C5H5CuIN3O2 [P2_1/c] by r²SCAN+rVV10 -> ΔE_hull 338 meV per atom, E_coh 4.60 eV/atom, mass density 2.82 g cm⁻³, formation energy with SOC -0.133 eV/atom
Y4Pd3Pt [Pm] by r²SCAN -> interband imaginary permittivity ε″ at 0.5 eV 45, interband imaginary permittivity ε″ at 0.75 eV 47, interband imaginary permittivity ε″ at 1 eV 35, interband imaginary permittivity ε″ at 1.25 eV 25, interband imaginary permittivity ε″ at 1.5 eV 18, interband imaginary permittivity ε″ at 2 eV 14
Bi2MnTe4 [R-3m] by GGA-PBEsol -> C33 43.1 GPa, C44 26.2 GPa, C66 23.5 GPa
cubic TiC (100) on orthorhombic GeSe (100) by r²SCAN+rVV10 (remark: this method failed a lab check: work of separation) -> work of separation per unit area 0.73 J/m²
C6H8O2 [C2/c], at 2 GPa by r²SCAN+D3(BJ) -> distance from hydrogen to the furthest atom in its first coordination sphere 1.090 angstrom
lead telluride [Cmcm] by r²SCAN+rVV10 shifted to the HSE06 gap -> refractive index extrapolated to infinite wavelength 4.38, electronic dielectric constant 19.2, n at 589 nm 7.23, optical anisotropy Δn in the long-wavelength limit 0.986, 589 nm birefringence 2.693, absorption threshold for vertical transitions at α = 1 μm⁻¹ 1.46 eV; vs lab value: PbTe (Fm-3m): refractive index 5.5 (infrared, over 3.5-40 um), electronic permittivity 32.8
Li9NS3 [Pm-3m] by GGA-PBEsol -> average volume per atom 12.5 Å³/atom
Pb2U3S8 [C2/m] by r²SCAN+rVV10 -> average volume per atom 28.5 Å³/atom
Sc2BiSb [P3m1], (2,2) superlattice by GGA-PBEsol -> average volume per atom 25.6 Å³/atom
Rb2LiAlF6 [P-3m1] by SevenNet-l3i5 (machine-learned potential) -> lowest optical phonon frequency at Γ (imaginary shown as negative) 23.16 cm-1
C12H13NO5 [P2_1] by r²SCAN+rVV10 -> principal component of the electric field gradient at the nitrogen site -9.47 ×10²¹ V/m², N-site field-gradient asymmetry parameter 0.34, N quadrupolar coupling constant CQ (absolute value) 4.68 MHz, highest pure quadrupole resonance frequency of nitrogen 3.91 MHz
MgZr3Co4 [C2/m] by r²SCAN -> cell length a 7.723 angstrom, lattice parameter b 4.451 angstrom, unit cell dimension c 7.737 angstrom, mass density 7.071 g cm⁻³, mean nearest-neighbour distance 2.689 angstrom, mean bond length at the Co site for 8-fold coordination 2.733 angstrom